DFT results

We ran OFR2 on NbMoSe4 (space group R3m, no. 160) (under 1.5 GPa pressure) and found that its density of states within about 0.2 eV of the Fermi energy is 0.474 states/eV per atom.

We ran HSE06 on the (11-20) surface of Ba4PdCuZn2 (space group P-6m2) (8.9 Å film) (remark: doubtful) and found that its density of states within about 0.2 eV of the Fermi energy is 0.642 states/eV per atom.

In experiments on CrPt3 (Pm-3m), the ordered moment is 2.88 μB (for Cr, polarized neutron diffraction). We ran LDA on L12 CrPt3 and found that its density of states within about 0.2 eV of the Fermi energy is 1.140 states/eV per atom, its spin polarisation in the vicinity of the Fermi level is 60.00 % and its max. atomic spin moment ms is 2.459 Bohr magnetons.

We ran MGGAC on Ni2CuIn2 (space group P-3m1) (-1.5% biaxial strain in the (0001) plane) and found that its density of states within about 0.2 eV of the Fermi energy is 0.553 states/eV per atom.

We ran HISS on ZrNbCN (space group Pmma, no. 51) (+1% equibiaxial strain in (001)) and found that its density of states within about 0.2 eV of the Fermi energy is 0.168 states/eV per atom.

We ran MS1 on PdCu (space group Pmmn, no. 59) (constrained to the PdAg lattice) (remark: doubtful: the average over energy may be far from the value at the Fermi level itself, and can even change the other way) and found that its density of states within about 0.2 eV of the Fermi energy is 0.718 states/eV per atom.

When Zr2WGe2Si4 (space group C222, no. 21) (constrained to the Ta2WGe2Si4 lattice) is calculated with HSE06, the density of states within about 0.2 eV of the Fermi energy is 0.185 states/eV per atom.

When V7Ru (space group I4/mmm, no. 139) is calculated with r2SCAN+rVV10, the density of states within about 0.2 eV of the Fermi energy is 1.067 states/eV per atom.